Calculated properties

In the lab, TiO2 (rutile, P42/mnm) shows a formation enthalpy of -225 kcal/mol (298 K). Within r2SCAN, tetragonal TiO2 [#137] is found to have an E_f of -3.2 eV atom⁻¹.
Within r2SCAN+rVV10, a BiFeO3(11-20) [R3c]/Ge(110) [Fd-3m] stack is found to have a minimum interfacial distance of 1.83 Å.
trigonal InBi4Se7 [#164] (ε_biax = -2% in the (0001) plane) was studied in HSE06+D3(BJ) (remark: doubtful: the average over energy may be far from the value at the Fermi level itself, and can even change the other way), where its electronic DOS in a window of about ±0.4 eV centered on the Fermi energy equals 0.217 states/eV per atom.
Zr8C2N3 [C2/m] was studied in r2SCAN, where its Zr 4d electron count per atom (filled states) equals 2.8, its mean energy of the filled zirconium 4d states measured from the Fermi level equals -2.41 eV, its C 2p electron count per atom (filled states) equals 3.3, its mean energy of the filled carbon 2p states measured from the Fermi level equals -3.04 eV, its N 2p electron count per atom (filled states) equals 4.1 and its mean energy of the filled nitrogen 2p states measured from the Fermi level equals -4.81 eV.
Within LDA, tetragonal CaMgPt2Al [#119] is found to have an electronic DOS in a window of about ±0.2 eV centered on the Fermi energy of 0.396 states/eV per atom.
Within r2SCAN+SOC, free holes in rhombohedral SrC2O2N2 [#161] is found to have a Seebeck coefficient (1e+18 cm⁻³ doping, 900 K) of 815 uV/K, a Seebeck coefficient (1e+19 cm⁻³ doping, 900 K) of 617 uV/K, a Seebeck coefficient (1e+20 cm⁻³ doping, 900 K) of 418 uV/K and a Seebeck coefficient (1e+21 cm⁻³ doping, 900 K) of 217 uV/K.
tetragonal ordered In0.5Ga0.5N [#122] was studied in r2SCAN shifted to the HSE06 gap, where its n⊥c (λ = 589 nm) equals 2.62 and its refractive index for 589 nm light polarised parallel to the c-axis equals 2.58.
Within HSE06, TiAgAl6 [P4/mmm] is found to have a min. optical phonon freq. at Γ (imag. as negative) of 31.23 cm⁻¹.
Within r2SCAN+rVV10 shifted to the HSE06 gap, BaSr2MnSe4 [Cmcm] is found to have a na(589 nm) of 2.38, a refractive index along the b axis at 589 nm of 2.36 and a refractive index for 589 nm light polarised parallel to the c-axis of 2.35.
rhombohedral Zr5Sn2C3 [#166] was studied in r2SCAN, where its dNN(Zr–C) equals 2.27 Å and its dNN(Zr–Sn) equals 3.10 Å.
Within PBEsol, tetragonal MgPt6Al [#123] is found to have a min. optical phonon freq. at Γ (imag. as negative) of 75.93 cm⁻¹, an ab-plane electron-phonon resistivity at room temperature of 16.88 uOhm cm, a ρph(300 K) along c of 18.20 uOhm cm, an EPC constant λ of 0.454 and an electronic mean free path ℓ at room temperature of 5.601 nm.
Within MACE-MPA-0 (machine-learned potential), monoclinic BaPd2Sn2 [#12] (+2.4% uniaxial deformation along [100]) (remark: without LO-TO splitting) is found to have a top zone-centre optical mode of 163 cm⁻¹.
In the lab, ZnAs2 (P21/c) shows a volume of 23.29 Å³/atom (diffraction). monoclinic ZnAs2 [#14] was studied in r2SCAN, where its volume per atom equals 23 Å3/atom.
Na2ClF [P4/nmm] was studied in r2SCAN, where its electric field gradient Vzz at Cl equals -0.60 ×10²¹ V/m², its asymmetry parameter of the electric field gradient at Cl equals 0.00, its unsigned quadrupole coupling constant (QCC) of Cl equals 1.18 MHz, its highest nuclear quadrupole resonance frequency of chlorine equals 0.592 MHz, its electric field gradient Vzz at F equals -0.43 ×10²¹ V/m² and its asymmetry parameter of the electric field gradient at F equals 0.00.
tetragonal B2NP [#122] was studied in r2SCAN-L (remark: doubtful), where its electron band mass equals 0.37 mₑ.
Within SOGGA, RbCsPtF6 [P312] is found to have a min. optical phonon freq. at Γ (imag. as negative) of -44.11 cm⁻¹.
orthorhombic Cd3SeS2 [#43] was studied in r2SCAN+rVV10, where its volume per atom equals 26 Å3/atom.
Mg2Cu5Ga4 [Fmmm] was studied in r2SCAN, where its ε″ (interband, 0.5 eV) equals 40, its ε″ (interband, 0.75 eV) equals 42, its ε″ (interband, 1 eV) equals 58, its ε″ (interband, 1.25 eV) equals 53, its ε″ (interband, 1.5 eV) equals 39 and its ε″ (interband, 2 eV) equals 22.
Within r2SCAN, Rb2NpF8 [I4/mmm] is found to have an E_above_hull of 0.0 meV atom⁻¹, a cohesive energy of 4.37 eV atom⁻¹, a theoretical density of 3.85 g/cm³ and a formation energy E_f calculated with spin–orbit coupling (SOC) of -3.228 eV atom⁻¹.
Within r2SCAN, tetragonal Sr2NiPt4Ga3 [#115] is found to have a magnetic polarization J of 0.032 T and a spin polarization at EF of -7 %.
Within r2SCAN+U, monoclinic LiIn2NpCl6 [#12] is found to have a net magnetic moment μ of 0.4 μB/atom.
Within r2SCAN, Sr2Ni4BiSb3 [P-4m2] is found to have an unscreened free-electron (Drude) plasma energy of 3.54 eV, a lowest unscreened intraband plasma energy over electric-field directions of 2.27 eV, an energy of the lowest plasmon mode of 14.11 eV, a plasmonic FOM (−Re ε/Im ε) at 633 nm of 0.32, a fraction of incident sunlight absorbed by an opaque specimen of 45 % and a VLT (10 nm film) of 49 %.
rhombohedral RbCo2MnBr8 [#148] was studied in HSE06, where its largest sphere-integrated Mn moment magnitude equals 4.34 Bohr magnetons, its largest sphere-integrated Co moment magnitude equals 2.62 Bohr magnetons and its largest sphere-integrated Br moment magnitude equals 0.14 Bohr magnetons.
Within r2SCAN+rVV10, tetragonal Ba2SrPt4Sb3 [#115] is found to have a R(450 nm) of 38 %, a R(550 nm) of 43 %, a R(633 nm) of 51 % and a R(650 nm) of 52 %.